formula	space group	case	theory	remark	result	experimental value
Mn2InO5	Cmcm	-	r2SCAN+U	-	energy above the ground-state hull 100 meV atom⁻¹; total density of states (TDOS) at E_F 0.10 per eV per atom; γ_bare 1.92 mJ/(mol K²); D_calc 5.28 g cm⁻³	-
Co2Ni3Cu	P4/mmm	-	PBEsol+DMFT	-	coefficient of the T-linear term in the electronic heat capacity 102.18 mJ/(mol K²)	-
ordered YRh2Sn0.5Ge1.5	P-4m2	-	r²SCAN	-	energy above the ground-state hull 55 meV atom⁻¹; cohesive energy 5.35 eV per atom; total density of states (TDOS) at E_F 0.50 per eV per atom; γ_bare 5.85 mJ/(mol K²); D_calc 8.43 g cm⁻³; formation energy with SOC -0.859 eV per atom	-
GeSiN2O	Cc	-	PET-OMAD-S (machine-learned potential)	-	lowest optical-branch frequency at the BZ center (negative for an imaginary mode) 177.8 cm⁻¹; linear CTE α_avg (300 K) -0.449 ×10⁻⁶ K⁻¹; Grüneisen coefficient at a temperature of 300 K -0.078; molar heat capacity at constant pressure and 300 K 77.60 J/(mol K); entropy at 298.15 K 67.75 J/(mol K)	-
α-titanium (Ti)	-	applied [0001]–[11-20] shear of +6.75%	PBEsol+DMFT	-	coefficient of the T-linear term in the electronic heat capacity 3.075 mJ/(mol K²)	unstrained Ti (P63/mmc): Sommerfeld coefficient 3.4 mJ/(mol K²) (low-temperature calorimetry)
SnMoTe4	P-6m2	-	PBEsol+DMFT	-	coefficient of the T-linear term in the electronic heat capacity 4.908 mJ/(mol K²)	-
NbNi2	Fd-3m	-	PBEsol+DMFT	-	coefficient of the T-linear term in the electronic heat capacity 17.091 mJ/(mol K²)	-
MoNi3Zn2	P4/mmm	-	PBEsol+DMFT	-	coefficient of the T-linear term in the electronic heat capacity 9.204 mJ/(mol K²)	-
Y2Ge2O7	P43212	-	a learned potential, harmonic, on a structure that the potential relaxed and DFT didn't	-	upper edge divided by lower edge of the lowest-frequency gap in the phonon spectrum computed with a machine-learning force field (1 without a gap) 1.22; MLIP zero-point energy E_ZPE 72.7 meV atom⁻¹; MLIP vibrational entropy S_vib at 298 K 204 J/(mol K)	-
BeAlSiO4(OH)	P2_1/c	-	r²SCAN	-	phonon contribution to the entropy (T = 50 K) 0.9 J/(mol K); phonon contribution to the entropy (T = 100 K) 10.8 J/(mol K); phonon contribution to the entropy (T = 200 K) 46.8 J/(mol K); phonon contribution to the entropy (T = 298 K) 88.2 J/(mol K); phonon contribution to the entropy (T = 600 K) 197.1 J/(mol K); phonon contribution to the entropy (T = 1000 K) 297.0 J/(mol K)	standard entropy 89 J/(mol K) (298.15 K, evaluated compilation)
Nb2Cr2C3	C2/m	-	r²SCAN	-	energy above the ground-state hull 0.0 meV atom⁻¹; cohesive energy 6.47 eV per atom; total density of states (TDOS) at E_F 0.30 per eV per atom; γ_bare 5.04 mJ/(mol K²); D_calc 6.95 g cm⁻³	-
MgPt2Ni	Cmmm	+6.75% shear strain between [010] and [100]	PBEsol+DMFT	-	coefficient of the T-linear term in the electronic heat capacity 15.816 mJ/(mol K²)	-
PtTi2Se2Te4	P-6m2	-	PBEsol+DMFT	-	coefficient of the T-linear term in the electronic heat capacity 12.789 mJ/(mol K²)	-
Zr5Si3S	P6_3/mcm	-	r²SCAN	-	energy above the ground-state hull 32 meV atom⁻¹; cohesive energy 6.16 eV per atom; total density of states (TDOS) at E_F 0.34 per eV per atom; γ_bare 7.20 mJ/(mol K²); D_calc 5.78 g cm⁻³	-
AgSb5O13	Cmcm	-	r²SCAN	-	C_v(50 K) 59 J/(mol K); C_v(100 K) 146 J/(mol K); C_v(200 K) 274 J/(mol K); C_v(298 K) 350 J/(mol K); C_v(600 K) 433 J/(mol K); C_v(1000 K) 458 J/(mol K)	-
Nb6IrPt	Pm-3	-	PBEsol+DMFT	-	coefficient of the T-linear term in the electronic heat capacity 17.616 mJ/(mol K²)	-
Ag2CdP2S6	C2/c	-	r2SCAN+rVV10	-	phonon contribution to the entropy (T = 50 K) 58 J/(mol K); phonon contribution to the entropy (T = 100 K) 134 J/(mol K); phonon contribution to the entropy (T = 200 K) 258 J/(mol K); phonon contribution to the entropy (T = 298 K) 349 J/(mol K); phonon contribution to the entropy (T = 600 K) 526 J/(mol K); phonon contribution to the entropy (T = 1000 K) 662 J/(mol K)	-
ordered Cs0.5K0.5YbP	P4mm	-	r2SCAN+rVV10	-	C_v(50 K) 37.8 J/(mol K); C_v(100 K) 57.6 J/(mol K); C_v(200 K) 69.3 J/(mol K); C_v(298 K) 72.3 J/(mol K); C_v(600 K) 74.1 J/(mol K); C_v(1000 K) 74.7 J/(mol K)	-
CaTi2Ir2	I4/mmm	-	PBEsol+DMFT	-	coefficient of the T-linear term in the electronic heat capacity 10.830 mJ/(mol K²)	-
vanadium monoxide (VO)	Pmmn	-	r2SCAN+U	-	C_v(50 K) 2.4 J/(mol K); C_v(100 K) 12.4 J/(mol K); C_v(200 K) 30.4 J/(mol K); C_v(298 K) 39.2 J/(mol K); C_v(600 K) 46.8 J/(mol K); C_v(1000 K) 48.8 J/(mol K)	VO (NaCl type, Fm-3m): heat capacity 45.501 J/(mol K) (298.15 K)
Sr2MgPt4In3	P-4m2	-	r²SCAN	-	energy above the ground-state hull 57 meV atom⁻¹; cohesive energy 4.32 eV per atom; total density of states (TDOS) at E_F 0.45 per eV per atom; γ_bare 10.6 mJ/(mol K²); D_calc 9.52 g cm⁻³; formation energy with SOC -0.762 eV per atom	-
NaMo6Se8	R-3	-	r²SCAN	-	energy above the ground-state hull 20 meV atom⁻¹; cohesive energy 4.38 eV per atom; total density of states (TDOS) at E_F 0.58 per eV per atom; γ_bare 20.7 mJ/(mol K²); D_calc 6.36 g cm⁻³	-
Sc3Hf5N8	R-3m	-	r²SCAN	-	energy above the ground-state hull 1 meV atom⁻¹; cohesive energy 7.20 eV per atom; total density of states (TDOS) at E_F 0.23 per eV per atom; γ_bare 8.8 mJ/(mol K²); D_calc 10.3 g cm⁻³; formation energy with SOC -2.058 eV per atom	-
amorphous 43.5ZrO2-18.4Ta2O5-17.7Al2O3-20.4HfO2 (mol%)	-	-	r2SCAN+rVV10	a learned potential made the glass	vibrational entropy at 300 K 2.19 k_B per atom; zero-point energy (ZPE) 74.6 meV atom⁻¹	-
PdPtCu2	Fm-3m	-	r²SCAN	-	energy above the ground-state hull 20 meV atom⁻¹; cohesive energy 4.53 eV per atom; total density of states (TDOS) at E_F 0.96 per eV per atom; γ_bare 9.08 mJ/(mol K²); D_calc 13.37 g cm⁻³; formation energy with SOC -0.127 eV per atom	-
TiGa2Sn2	Immm	-	PET-MAD, harmonic, on a structure that the potential relaxed and DFT didn't	-	upper edge divided by lower edge of the lowest-frequency gap in the phonon spectrum computed with a machine-learning force field (1 without a gap) 1; MLIP zero-point energy E_ZPE 25.6 meV atom⁻¹; MLIP vibrational entropy S_vib at 298 K 195.5 J/(mol K)	-
BiFeTaO6	P4_2nm	-	r2SCAN+U	-	energy above the ground-state hull 107 meV atom⁻¹; total density of states (TDOS) at E_F 0.06 per eV per atom; γ_bare 1.35 mJ/(mol K²); D_calc 8.06 g cm⁻³; formation energy with SOC -1.992 eV per atom	-
CaLa3Cu2	Pmc2_1	-	r²SCAN	-	energy above the ground-state hull 28 meV atom⁻¹; cohesive energy 3.69 eV per atom; total density of states (TDOS) at E_F 0.95 per eV per atom; γ_bare 13.44 mJ/(mol K²); D_calc 5.73 g cm⁻³	-
VPd	Pmma	-	PBEsol+DMFT	-	coefficient of the T-linear term in the electronic heat capacity 8.960 mJ/(mol K²)	-
Ti2Co3Al	Cmmm	-	r²SCAN	-	energy above the ground-state hull 52 meV atom⁻¹; cohesive energy 5.01 eV per atom; total density of states (TDOS) at E_F 0.32 per eV per atom; γ_bare 4.50 mJ/(mol K²); D_calc 6.53 g cm⁻³	-
UCu5	F-43m	-	r²SCAN	-	energy above the ground-state hull 22 meV atom⁻¹; cohesive energy 4.13 eV per atom; total density of states (TDOS) at E_F 0.63 per eV per atom; γ_bare 8.94 mJ/(mol K²); D_calc 10.68 g cm⁻³; formation energy with SOC 0.009 eV per atom	Sommerfeld coefficient 199.8 mJ/(mol K²), density 10.6 g/cm³
AlB2-type CrB2	P6/mmm	+1% biaxial strain in the (0001) plane	PBEsol+DMFT	-	coefficient of the T-linear term in the electronic heat capacity 11.670 mJ/(mol K²)	CrB2 (P6/mmm): Sommerfeld coefficient 12.99 mJ/(mol K²) (at a low temperature, from the heat capacity, on a single crystal)